r²SCAN gives the (001) facet of CuInSnSe$_{4}$ (space group I-4, No. 82) a surface energy of 0.48 J/m2. HSE gives BaAg$_{2}$SiO$_{3}$Se (space group Cmm2, No. 35) (-2% biaxial strain in the (100) plane) a volume of 17.9 Å³/atom. r2SCAN+rVV10 predicts that PaHCl$_{2}$ (space group P6$_{3}$/mmc, No. 194) has a quadrupole coupling size (Cl) of 1.19 MHz and a highest NQR line (Cl) of 0.597 MHz. HSE gives rubidium hexafluorobismuthate (RbBiF$_{6}$) (space group P4$_{2}$/mcm, No. 132) a calculated least direct gap of 5.47 eV, a calculated band gap with spin-orbit coupling of 5.51 eV and a calculated least direct gap with spin-orbit coupling of 5.51 eV. MS-PBEl gives Ti3IrGa5 (space group P-62m) a formation energy of -0.54 eV/atom. r²SCAN predicts that weberite-type calcium pyroantimonate has a volume of 12.7 Å³/atom. When Ca2Sb2O7 (Fd-3m) is measured, the volume is 12.27 Å³/atom (diffraction). r²SCAN gives CmP5 (space group P21/m) a nearest neighbours (P–P) of 2.16 Å and a nearest neighbours (Cm–P) of 2.99 Å. HSE predicts that In$_{2}$PbBr$_{2}$I$_{2}$ (space group C2/m, No. 12) has a volume of 40.2 Å³/atom. r2SCAN+rVV10 gives a-La$_{0.8}$Mg$_{0.12}$Sr$_{0.08}$O$_{1.28}$N$_{0.08}$ (remark: a learned potential made the glass) a harmonic heat capacity (500 K) of 0.389 J/(g K) and a harmonic heat capacity (600 K) of 0.396 J/(g K). r²SCAN gives W$_{15}$O$_{42}$(PO$_{4}$)$_{2}$ (space group R-3, No. 148) an electronic permittivity of 4.45, a lowest optical vibration at Γ of -69 cm⁻¹, a highest vibration at Γ, with the longitudinal shift of 1356 cm⁻¹, a largest principal Born charge of W of 12.98 e and a largest principal refractive index of 2.11. HSE06+BSE gives zirconium germanate (ZrGeO$_{4}$) (space group I4$_{1}$/a, No. 88) a binding energy of the lowest direct exciton of 0.495 eV, an energy of the lowest bright exciton of 5.452 eV and a refractive index at 589 nm with excitons of 2.189. DFT-LDA predicts that Fe$_{5}$Al (space group C2/m, No. 12) (no spin) (remark: doubtful: it includes the strain energy of another functional's geometry) has an energy relative to the ferromagnetic start of 5.09 meV per Fe atom. r²SCAN gives AgScV$_{2}$O$_{7}$ (space group C2, No. 5) a volume of 13.7 Å³/atom. r²SCAN gives LaAsO4 (space group I41/amd) a shear modulus of 37 GPa and a Young's modulus of 100 GPa. r²SCAN predicts that V$_{4}$Cr$_{3}$Ni (space group Pmmm, No. 47) has a Curie temperature of 1370 K, a mean field temperature of 1930 K, a Curie Weiss temperature of -3030 K and a magnon bandwidth of 706 meV. r²SCAN predicts that C49 hafnium digermanide (-1.5% uniaxial strain along [100]) has a lattice constant a of 3.725 Å, a lattice constant b of 15.10 Å, a lattice constant c of 3.757 Å, a density of 10.18 g/cm³, a mean distance to the nearest neighbour of 2.657 Å and a shortest distance from Hf to its first shell of neighbours of 2.744 Å. As measured, HfGe2 (Cmcm) has a = 3.815, b = 15.004, c = 3.78 Å (diffraction, on the paper's own axes). r²SCAN predicts that CaScNi2Al4 (space group Amm2) has an elastic constant (C11) of 157 GPa, an elastic constant (C12) of 76.8 GPa, an elastic constant (C13) of 49.5 GPa, an elastic constant (C22) of 175 GPa, an elastic constant (C23) of 54.7 GPa and an elastic constant (C33) of 116 GPa. r2SCAN+U gives Ba$_{2}$LuFeO$_{6}$ (space group Fm-3m, No. 225) (at 300 K) a frequency below which heat is carried in 100 nm grains (50%) of 83 cm-1 and a frequency below which heat is carried in 100 nm grains (90%) of 227 cm-1. r2SCAN+U predicts that Th$_{4}$UO$_{10}$ (space group R-3m, No. 166) has a formation energy of -4.17 eV/atom. a symmetry test for piezoelectricity predicts that CuAl$_{4}$O$_{8}$H$_{3}$ (space group R-3m, No. 166) has a largest harvesting figure e31,f²/ε of 0.0 GPa, a hydrostatic piezoelectric coefficient of 0.0 pC/N, a largest piezoelectric shear coefficient of 0.0 pC/N and a largest coupling of a shear thickness vibration of 0.0 %. r2SCAN+U predicts that SrFeBP$_{2}$O$_{8}$(OH)$_{2}$ (space group C2/c, No. 15) has an elastic constant (C11) of 188 GPa, an elastic constant (C12) of 51.0 GPa, an elastic constant (C13) of 45.8 GPa, an elastic constant (C22) of 131 GPa, an elastic constant (C23) of 49.6 GPa and an elastic constant (C33) of 184 GPa. AMSET without the carriers' screening of phonons (r2SCAN's bands fitted to HSE06's, with spin-orbit coupling) predicts that Ag$_{2}$ZnTiSe$_{4}$ (space group I-42m, No. 121) (temperature: 600, bands: hse06, carriers: holes, doping: 19) has a mobility of holes at 600 K by AMSET of 6 cm²/(V s), a mobility of holes at 600 K by AMSET along the second-best axis of 10 cm²/(V s), a share of polar phonons in the pure crystal's scattering of holes at 600 K of 94 %, a rate at which polar phonons scatter holes in the pure crystal at 600 K of 208.0 per ps, a mobility with 10¹⁹ holes per cm³ at 600 K by AMSET of 6 cm²/(V s) and a conductivity with 10¹⁹ holes per cm³ at 600 K by AMSET of 9 S/cm. r²SCAN predicts that Sc$_{2}$Mg$_{3}$Cu$_{4}$ (space group P-3m1, No. 164) has a shear modulus of 35.8 GPa, a Young's modulus of 93.1 GPa, a Poisson ratio of 0.30, a density of 4.62 g/cm³, a hydrostatic bulk modulus of 77.1 GPa and a universal anisotropy index of 1.5. r2SCAN+U+rVV10 gives VNICl$_{3}$ (space group P-1, No. 2) an energy above hull of 368 meV/atom, a density of 3.20 g/cm³ and a formation energy with spin-orbit coupling of -0.631 eV/atom. GGA-PBEsol gives EuLaPd2Sb2 (space group P-3m1) a volume of 24.4 Å³/atom. r2SCAN+SOC predicts that positive charge carriers (holes) in F6NaRb2Rh (space group Fm-3m) (remark: The holes are so heavy that they may hop rather than move in bands, which the calculation assumes) has a Seebeck coefficient at 600 K (doping 1e+18 per cm³) of 835 μV/K, a Seebeck coefficient at 600 K (doping 1e+19 per cm³) of 636 μV/K, a Seebeck coefficient at 600 K (doping 1e+20 per cm³) of 438 μV/K and a Seebeck coefficient at 600 K (doping 1e+21 per cm³) of 236 μV/K. GGA-PBEsol predicts that FeCoPt$_{2}$ (space group Pmm2, No. 25) has a formation energy of -0.14 eV/atom. r²SCAN predicts that NiFeSe$_{4}$ (space group P2$_{1}$/c, No. 14) (at 600 K) has a frequency below which heat is carried (50%) of 91 cm-1 and a frequency below which heat is carried (90%) of 161 cm-1. r²SCAN predicts that Tl$_{2}$InPaF$_{8}$ (space group I-4m2, No. 119) has an electron effective mass of 41.00 m_e. r2SCAN+rVV10 gives Na$_{2}$SnTeS$_{4}$ (space group I-4, No. 82) an electron mass (in the ab plane) of 0.51 m_e and an electron mass (along c) of 2.1 m_e. r2SCAN+U+rVV10 predicts that β-K2SO4-type rubidium tetrachlorocobaltate has a Curie Weiss temperature of -4.9 K. r²SCAN predicts that Ti$_{2}$S (space group Pnnm, No. 58) has a states at the Fermi level of 0.62 per eV per atom.